First-principles data

r2SCAN run on FeCoB (Pnma) finished: E_above_hull = 61 meV per atom, cohesive energy of the solid = 5.39 eV atom⁻¹, DOS at the Fermi level = 0.42 per eV per atom, Sommerfeld parameter γ from the bare DOS at EF = 3.00 mJ/(mol K²), crystal density = 7.68 g/cm3
r2SCAN run on Sc3OsAl3Si2 (#189) finished: E_above_hull = 0.0 meV per atom, cohesive energy of the solid = 5.26 eV atom⁻¹, DOS at the Fermi level = 0.21 per eV per atom, Sommerfeld parameter γ from the bare DOS at EF = 4.50 mJ/(mol K²), crystal density = 4.98 g/cm3, formation energy E_f calculated with spin–orbit coupling (SOC) = -0.782 eV atom⁻¹
r2SCAN run on Ni2IrPt (#166) finished: E_above_hull = 40 meV per atom, cohesive energy of the solid = 5.57 eV atom⁻¹, DOS at the Fermi level = 0.77 per eV per atom, Sommerfeld parameter γ from the bare DOS at EF = 7.28 mJ/(mol K²), crystal density = 16.12 g/cm3, formation energy E_f calculated with spin–orbit coupling (SOC) = -0.042 eV atom⁻¹
r2SCAN+U run on Sr5MnFe4O10 (Cmmm) finished: E_above_hull = 50 meV per atom, DOS at the Fermi level = 0.02 per eV per atom, Sommerfeld parameter γ from the bare DOS at EF = 1.0 mJ/(mol K²), crystal density = 5.24 g/cm3
r2SCAN run on Ca5Ag4Zn (P4/mmm) finished: E_above_hull = 35 meV per atom, cohesive energy of the solid = 2.60 eV atom⁻¹, DOS at the Fermi level = 0.81 per eV per atom, Sommerfeld parameter γ from the bare DOS at EF = 19.1 mJ/(mol K²), crystal density = 4.65 g/cm3
r2SCAN run on MnRh3In2 (#164) finished: E_above_hull = 0.0 meV per atom, cohesive energy of the solid = 4.60 eV atom⁻¹, DOS at the Fermi level = 0.22 per eV per atom, Sommerfeld parameter γ from the bare DOS at EF = 3.06 mJ/(mol K²), crystal density = 10.47 g/cm3
r2SCAN run on YAu4Ga2Al (#166) finished: E_above_hull = 77 meV per atom, cohesive energy of the solid = 3.87 eV atom⁻¹, DOS at the Fermi level = 0.33 per eV per atom, Sommerfeld parameter γ from the bare DOS at EF = 6.24 mJ/(mol K²), crystal density = 11.68 g/cm3, formation energy E_f calculated with spin–orbit coupling (SOC) = -0.503 eV atom⁻¹
r2SCAN run on Sc2Ir4GaSi3 (#115) finished: E_above_hull = 73 meV per atom, cohesive energy of the solid = 6.30 eV atom⁻¹, DOS at the Fermi level = 0.59 per eV per atom, Sommerfeld parameter γ from the bare DOS at EF = 13.8 mJ/(mol K²), crystal density = 10.47 g/cm3, formation energy E_f calculated with spin–orbit coupling (SOC) = -0.949 eV atom⁻¹
r2SCAN run on HfFeIr4Zn2 (#123) finished: E_above_hull = 22 meV per atom, cohesive energy of the solid = 5.84 eV atom⁻¹, DOS at the Fermi level = 0.19 per eV per atom, Sommerfeld parameter γ from the bare DOS at EF = 3.52 mJ/(mol K²), crystal density = 16.33 g/cm3, formation energy E_f calculated with spin–orbit coupling (SOC) = -0.512 eV atom⁻¹
r2SCAN run on Y5Ga2B8 (#127) finished: E_above_hull = 8 meV per atom, cohesive energy of the solid = 5.74 eV atom⁻¹, DOS at the Fermi level = 0.41 per eV per atom, Sommerfeld parameter γ from the bare DOS at EF = 14.4 mJ/(mol K²), crystal density = 5.13 g/cm3
r2SCAN run on CaPd2Ge2 (#139) finished: E_above_hull = 0.0 meV per atom, cohesive energy of the solid = 4.34 eV atom⁻¹, DOS at the Fermi level = 0.50 per eV per atom, Sommerfeld parameter γ from the bare DOS at EF = 5.85 mJ/(mol K²), crystal density = 7.05 g/cm3 [measured: Sommerfeld coefficient = 8.8 mJ/(mol K²) (from 0.45 to 4.0 K, from the heat capacity, on a single crystal)]
r2SCAN+rVV10 run on CdI2-type TiTe2 finished: E_above_hull = 0.0 meV per atom, cohesive energy of the solid = 4.14 eV atom⁻¹, DOS at the Fermi level = 0.42 per eV per atom, Sommerfeld parameter γ from the bare DOS at EF = 2.94 mJ/(mol K²), crystal density = 6.14 g/cm3, formation energy E_f calculated with spin–orbit coupling (SOC) = -0.828 eV atom⁻¹ [measured: cohesive energy = 3.84 eV per atom (heats of formation), density = 6.24 g/cm³, formation enthalpy = -50.9 kcal/mol]
r2SCAN run on YZrZn17 (#160) finished: E_above_hull = 3 meV per atom, cohesive energy of the solid = 2.07 eV atom⁻¹, DOS at the Fermi level = 0.18 per eV per atom, Sommerfeld parameter γ from the bare DOS at EF = 8.2 mJ/(mol K²), crystal density = 7.50 g/cm3
r2SCAN run on Ti6In2Si (#189) finished: E_above_hull = 44 meV per atom, cohesive energy of the solid = 4.52 eV atom⁻¹, DOS at the Fermi level = 0.68 per eV per atom, Sommerfeld parameter γ from the bare DOS at EF = 14.40 mJ/(mol K²), crystal density = 5.56 g/cm3
r2SCAN run on Y6MgRh2 (#71) finished: E_above_hull = 19 meV per atom, cohesive energy of the solid = 4.62 eV atom⁻¹, DOS at the Fermi level = 0.97 per eV per atom, Sommerfeld parameter γ from the bare DOS at EF = 20.52 mJ/(mol K²), crystal density = 5.31 g/cm3
r2SCAN run on Sc2CS (#194) finished: E_above_hull = 7 meV per atom, cohesive energy of the solid = 6.20 eV atom⁻¹, DOS at the Fermi level = 0.015 per eV per atom, Sommerfeld parameter γ from the bare DOS at EF = 0.16 mJ/(mol K²), crystal density = 3.62 g/cm3